[r2SCAN meta-GGA] Ag3PO4 (P-43n): theoretical density = 6.37 g/cm^3, formation energy with respect to competing phases = 12 meV atom⁻¹, E_coh per atom = 4.14 eV atom⁻¹ [expt.: density 6.37 g/cm³]
[DFT (PBEsol)] triclinic BGGSe (P1, no. 1): theoretical density = 5.23 g/cm^3 [expt.: BaGa2GeSe6 (trigonal, R3): density 5.201 g/cm³ (X-ray density)]
[DFT (PBE)] tetragonal Li2BaGeSe4 (I-42m, no. 121): theoretical density = 4.26 g/cm^3, formation energy with respect to competing phases = -33 meV atom⁻¹, E_coh per atom = 3.58 eV atom⁻¹ [expt.: density 4.431 g/cm³ (tetragonal, calculated from X-ray cell)]
[r2SCAN meta-GGA] orthorhombic Sc-Hf-Re-Ir compound ScHfReIr7 (Amm2, no. 38): theoretical density = 19.26 g/cm^3, formation energy with respect to competing phases = 50 meV atom⁻¹, E_coh per atom = 7.40 eV atom⁻¹, electronic density of states at the Fermi level N(E_F) = 0.46 per eV per atom
[DFT (PBE)] NaLa(CO3)2 (Pmc21): theoretical density = 3.78 g/cm^3, formation energy with respect to competing phases = -94 meV atom⁻¹, E_coh per atom = 6.13 eV atom⁻¹
[r2SCAN meta-GGA] 2H-strontium nickelate: theoretical density = 5.44 g/cm^3, E_coh per atom = 4.93 eV atom⁻¹
[DFT (PBEsol)] trigonal Ga2NP (P3m1, no. 156): theoretical density = 4.934 g/cm^3, mean nearest-neighbour (NN) spacing = 2.064 angstrom, unit cell dimension a = 3.503 angstrom, c-axis lattice parameter = 5.841 angstrom, first-shell ⟨d⟩ at the Ga site = 2.059 angstrom
[r2SCAN meta-GGA] monoclinic lithium calcium aluminum nitride (LiCa4Al3N6) (C2, no. 5): theoretical density = 3.04 g/cm^3, formation energy with respect to competing phases = 155 meV atom⁻¹, E_coh per atom = 4.67 eV atom⁻¹
[r2SCAN meta-GGA] tetragonal tantalum cobalt germanide (TaCoGe) (P4/nmm, no. 129): theoretical density = 12.39 g/cm^3, E_coh per atom = 5.83 eV atom⁻¹, electronic density of states at the Fermi level N(E_F) = 0.34 per eV per atom
[r2SCAN meta-GGA] orthorhombic nickel zinc germanide (Ni5ZnGe2) (Pmm2, no. 25): theoretical density = 9.15 g/cm^3, E_coh per atom = 4.25 eV atom⁻¹, electronic density of states at the Fermi level N(E_F) = 0.614 per eV per atom
[r2SCAN meta-GGA] rhombohedral cesium sodium aluminum fluoride (Cs2NaAl3F12) (R-3m, no. 166): theoretical density = 3.82 g/cm^3, formation energy with respect to competing phases = -28 meV atom⁻¹, E_coh per atom = 4.99 eV atom⁻¹
[DFT (PBE)] K5AuP2 (P63/mmc): theoretical density = 2.84 g/cm^3, formation energy with respect to competing phases = -27 meV atom⁻¹, E_coh per atom = 2.19 eV atom⁻¹
[r2SCAN meta-GGA] cubic Ti-Tc-Pt compound Ti2TcPt (Fm-3m, no. 225): theoretical density = 10.73 g/cm^3, E_coh per atom = 6.14 eV atom⁻¹, electronic density of states at the Fermi level N(E_F) = 0.82 per eV per atom
[r2SCAN meta-GGA] cubic Nb-Ru-Os-Ga compound NbRuOsGa (F-43m, no. 216): theoretical density = 12.76 g/cm^3, E_coh per atom = 6.38 eV atom⁻¹, electronic density of states at the Fermi level N(E_F) = 0.053 per eV per atom
[r2SCAN meta-GGA] tetragonal sodium manganese antimonide (Na3Mn4Sb4) (P4mm, no. 99): theoretical density = 4.45 g/cm^3, formation energy with respect to competing phases = 64 meV atom⁻¹, E_coh per atom = 2.79 eV atom⁻¹, electronic density of states at the Fermi level N(E_F) = 0.35 per eV per atom
[r2SCAN meta-GGA] tetragonal titanium tantalum hydride (TiTaH3) (P4/nmm, no. 129): theoretical density = 9.16 g/cm^3, E_coh per atom = 4.33 eV atom⁻¹, electronic density of states at the Fermi level N(E_F) = 0.205 per eV per atom
[r2SCAN+rVV10] Li2AgAs (Cmcm): theoretical density = 4.68 g/cm^3, formation energy with respect to competing phases = 48 meV atom⁻¹, E_coh per atom = 2.87 eV atom⁻¹
[DFT (PBE)] tetragonal barium lanthanum bismuth selenide (Ba4LaBiSe4) (P4/nmm, no. 129): theoretical density = 5.46 g/cm^3, formation energy with respect to competing phases = 11 meV atom⁻¹, E_coh per atom = 4.35 eV atom⁻¹, electronic density of states at the Fermi level N(E_F) = 0.019 per eV per atom
[r2SCAN meta-GGA] triclinic SrLaTiMoO6 (P-1, no. 2): theoretical density = 6.18 g/cm^3, E_coh per atom = 6.45 eV atom⁻¹
[PBE+U] Co2CrBr6 (Pnnm): theoretical density = 4.36 g/cm^3
[DFT (PBE)] monoclinic Ga2AlS3Cl3 (Pc, no. 7): theoretical density = 2.36 g/cm^3, formation energy with respect to competing phases = 21 meV atom⁻¹, E_coh per atom = 3.50 eV atom⁻¹
[DFT (PBEsol)] TlInS2-III (P63/mmc): theoretical density = 6.818 g/cm^3, mean nearest-neighbour (NN) spacing = 2.766 angstrom, unit cell dimension a = 3.833 angstrom, c-axis lattice parameter = 14.67 angstrom, shortest In nearest-neighbor distance = 2.641 angstrom [expt.: a = 3.81, c = 14.91 Å (diffraction)]
[r2SCAN meta-GGA] trigonal Li4Pd2HF (P3m1, no. 156): theoretical density = 4.98 g/cm^3, formation energy with respect to competing phases = 27 meV atom⁻¹, E_coh per atom = 3.31 eV atom⁻¹, electronic density of states at the Fermi level N(E_F) = 0.12 per eV per atom
[r2SCAN+D4] monoclinic mercuric iodide (C2/m, no. 12): theoretical density = 6.10 g/cm^3, formation energy with respect to competing phases = -66 meV atom⁻¹ [expt.: HgI2 (α, P42/nmc): density 6.36 g/cm³]